Computed values

## tetragonal ZrGeSb [P4/nmm]
PBEsol results
electrical resistivity at 300 K: 19 μΩ·cm

## WTiC2 [P-6m2], on the lattice of WMoC2
r²SCAN results
electrical resistivity at 300 K: 76 μΩ·cm

## cubic CdTi$_{3}$N [Pm$\bar{3}$m]
PBEsol results
electrical resistivity at 300 K: 54 μΩ·cm

## hcp scandium [P6$_{3}$/mmc], at 3 GPa
r²SCAN results
electrical resistivity at 300 K: 55 μΩ·cm
experiment: Sc (hexagonal close packed, P63/mmc) at ambient pressure: resistivity = 61 μΩ cm (293 K)

## tetragonal AlNaSi [P4/nmm]
PBEsol results
remark: doubtful
electrical resistivity at 300 K: 94 μΩ·cm
experiment: resistivity = 900 μΩ cm (anti-PbFCl type, tetragonal, single crystal, in the basal plane, 300 K, four-terminal resistivity)

## rhombohedral AlIrMgLi [R$\bar{3}$m]
r²SCAN results
electrical resistivity at 300 K: 9 μΩ·cm

## δ′-niobium nitride, at 4 GPa
PBEsol results
electrical resistivity at 300 K: 14 μΩ·cm
experiment: NbN (δ, cubic, B1 (rock-salt), Fm-3m) at ambient pressure: resistivity = 60 μΩ cm

## fluorite-type LaH2 [Fm-3m], -0.5% biaxial strain in the (001) plane
PBEsol results
electrical resistivity at 300 K: 16 μΩ·cm
experiment: unstrained LaH2 (Fm-3m): resistivity = 30 μΩ cm (295 K)